Simulation summary

Y3InC (Pm-3m) by r2SCAN, from the Fermi surface => average plasma frequency ω_p 0.72 eV
orthorhombic platinum monosilicide (No. 62), pressurized to 1.5 GPa by revTPSS => density of states within about 0.2 eV of the Fermi energy 0.229 states/eV per atom
LiYSiO4 (No. 63) by r2SCAN meta-GGA => calculated energy gap 4.50 eV
InGaSeS (No. 187) by an independent-particle absorption spectrum (r2SCAN+rVV10, shifted to HSE06's gap) => birefringence (λ = 589 nm) 0.080, refractive index at 589 nm 2.83, calculated absorption onset relative to the band gap 0.09 eV
body-centered cubic vanadium metal by DFT (PBE) => V/N 13.5 Å³/atom; vs measured: volume 13.82 Å³/atom (diffraction)
Nb2Sb2S4F (No. 166) by r2SCAN meta-GGA => hyperbolic bandwidth 0.21 eV, CIE 1976 a,b chroma 3, L* 69, color coordinate a* 2, b* color value (+ yellow, − blue) 1, plasma energy (minimum over polarisation directions) 0.59 eV
GeSi7 (No. 160) by LAK => hole effective mass (harmonic mean over directions) 0.222 m₀
cubic cadmium(II) selenide (No. 216) by r2SCAN+rVV10 => Debye average elastic wave velocity (v_m) 1.79 km/s, highest acoustic velocity v_max over all propagation directions 3.85 km/s, minimum sound velocity over all directions 1.19 km/s, Z_ac (polycrystalline) 20.3 MRayl, minimum lattice thermal conductivity at room temperature (Cahill model) 0.39 W/mK; vs measured: CdSe (P63mc): mean speed of sound 1.831 km/s (polycrystal, 295 K, ultrasonic pulse-echo)